Simulation summary

compound & symmetry & system & method & remark & result & experimental value \\
\hline
Cu$_{2}$MgV$_{2}$O$_{8}$ & P2$_{1}$/c, monoclinic & - & DFT (r2SCAN) & - & theoretical least direct gap 1.26 eV & - \\
SrSF & Cmce, orthorhombic & - & GW (G0W0@r2SCAN) & - & theoretical least direct gap 4.39 eV; quasiparticle weight at valence top 0.79; quasiparticle weight at conduction bottom 0.80; theoretical band gap with spin-orbit coupling 3.88 eV; theoretical least direct gap with spin-orbit coupling 4.39 eV & - \\
Sr$_{3}$Rh(CN)$_{3}$ & P6$_{3}$/m, hexagonal & - & hybrid DFT (HSE06) & - & theoretical least direct gap 1.81 eV; theoretical band gap with spin-orbit coupling 1.44 eV & - \\
Na$_{4}$NpO$_{5}$ & I4/m, tetragonal & - & hybrid DFT (HSE06) & - & theoretical least direct gap 4.19 eV & - \\
C$_{28}$H$_{32}$CdN$_{2}$O$_{4}$P$_{2}$S$_{4}$ & P$\bar{1}$, triclinic & - & hybrid DFT (HSE06) & - & theoretical least direct gap 2.87 eV; theoretical band gap with spin-orbit coupling 2.84 eV & - \\
Na$_{2}$InHf$_{2}$O$_{2}$N$_{3}$ & R$\bar{3}$m, rhombohedral & - & hybrid DFT (HSE06) & - & theoretical least direct gap 2.46 eV; density 7.84 g/cm³; energy above competing phases 102 meV/atom & - \\
CsCuS$_{6}$ & P$\bar{1}$, triclinic & - & B3LYP & it relaxed far from the starting structure & theoretical least direct gap 3.01 eV & band gap = 2.2 eV \\
HSCl$_{7}$ & P$\bar{1}$, triclinic & - & hybrid DFT (HSE06) & - & theoretical least direct gap 3.42 eV; theoretical band gap with spin-orbit coupling 3.38 eV & - \\
Ag$_{2}$SiS$_{3}$ & C2/c, monoclinic & - & hybrid DFT (HSE06) & - & theoretical least direct gap 2.08 eV; theoretical band gap with spin-orbit coupling 2.05 eV & - \\
K3Li2VF8 & P-3m1 & - & r2SCAN+U & - & theoretical least direct gap 1.87 eV & - \\
AlSiAsS & P3m1 & - & hybrid DFT (HSE06) & - & theoretical least direct gap 2.71 eV; theoretical band gap with spin-orbit coupling 1.75 eV & - \\
vacancy-ordered double perovskite rubidium hexachlorostannate & Fm$\bar{3}$m, cubic & - & hybrid DFT (HSE06) & - & theoretical least direct gap 3.89 eV & optical gap = 4.42 eV (powder, diffuse reflectance) \\
tricalcium magnesium disilicate & C2/c, monoclinic & - & hybrid DFT (HSE06) & - & theoretical least direct gap 6.83 eV; theoretical band gap with spin-orbit coupling 6.76 eV & - \\
C$_{12}$H$_{12}$Br$_{4}$N$_{2}$O$_{4}$ & C2/c, monoclinic & - & r2SCAN+rVV10 & - & theoretical least direct gap 3.71 eV & - \\
EuO$_{14}$P$_{5}$ & P2$_{1}$/c, monoclinic & - & hybrid DFT (HSE06) & - & theoretical least direct gap 3.44 eV & - \\
SrCa(CO$_{3}$)$_{2}$ & Pmc2$_{1}$, orthorhombic & - & hybrid DFT (HSE06) & - & theoretical least direct gap 6.85 eV; theoretical band gap with spin-orbit coupling 6.78 eV & - \\
CaAg$_{6}$F$_{8}$ & R$\bar{3}$, rhombohedral & - & hybrid DFT (HSE06) & - & theoretical least direct gap 2.49 eV; theoretical band gap with spin-orbit coupling 2.36 eV; theoretical least direct gap with spin-orbit coupling 2.36 eV & - \\
C$_{3}$H$_{8}$N$_{4}$O$_{2}$ & P2$_{1}$/c, monoclinic & - & hybrid DFT (HSE06) & - & theoretical least direct gap 4.49 eV; theoretical band gap with spin-orbit coupling 4.47 eV & - \\
CdGaAlS$_{4}$ & I$\bar{4}$, tetragonal & - & hybrid DFT (HSE06) & - & theoretical least direct gap 3.54 eV; density 3.48 g/cm³; energy above competing phases 0 meV/atom & - \\
Ag3As0.75P0.25O4 & P-43n & random alloy & hybrid DFT (HSE06) & The cell didn't keep the structure that is given, since the atoms of one kind of site moved 0.27 Å together, so its values are those of a distorted form & theoretical least direct gap 1.73 eV & - \\
PbP$_{2}$O$_{6}$ & P2$_{1}$/c, monoclinic & - & DFT (r2SCAN) & - & theoretical least direct gap 5.04 eV; theoretical band gap with spin-orbit coupling 4.60 eV & - \\
SrCaMo2O8 & I-4m2 & - & hybrid DFT (HSE06) & - & theoretical least direct gap 5.36 eV; theoretical band gap with spin-orbit coupling 5.36 eV & - \\
Cr2Mo4O9 & P-3c1 & - & hybrid DFT (HSE06) & - & theoretical least direct gap 1.74 eV; density 6.63 g/cm³ & - \\
TbTmS2Br2 & Pmm2 & - & r2SCAN+rVV10 & 4f levels left out & theoretical least direct gap 3.14 eV & - \\